Calculated properties

With DFT-PBE, we obtain for a sheet of ZrSnS4 (at the lattice parameters of ZrSnSe4) an ionization energy of 6.72 eV.

Calculations on chalcopyrite lithium indium telluride [I-42d] with DFT-PBEsol yield a calculated energy gap of 1.46 eV. As measured, LiInTe2 (I-42d) has a band gap of 1.46 eV (chalcopyrite).

With PBEsol with the coupling to phonons, we obtain for SrRhIr [Imma] a Sommerfeld coefficient of 23.70 mJ/(mol K²).

Calculations on monoclinic ordered In0.25Ga0.25Al0.5N [Pm] (under +1.5% shear between [001] and [010]) with HSE06@PBE yield a calculated direct band gap of 2.727 eV.

With DFT-r2SCAN, we obtain for NaCa4 [P63/mmc] an average volume per atom of 42.6 Å3/atom.

Calculations on cubic NbIr3 [Pm-3m] with revPBE yield a density of electronic states g(E) within roughly 0.2 eV on either side of the Fermi level of 0.412 states/eV per atom and an average electron speed at the Fermi level of 5.898 10⁵ m/s.

With DFT-r2SCAN, we obtain for hexagonal VNb3N4 [P-6m2] a density of electronic states g(E) within roughly 0.2 eV on either side of the Fermi level of 0.108 states/eV per atom.

With DFT-r2SCAN, we obtain for ZnO [F-43m] (+1.2% uniaxial strain along [110]) an average volume per atom of 11.9 Å3/atom. Experimentally, unstrained ZnO (P63mc) has a volume of 11.90 Å³/atom (293 K, diffraction).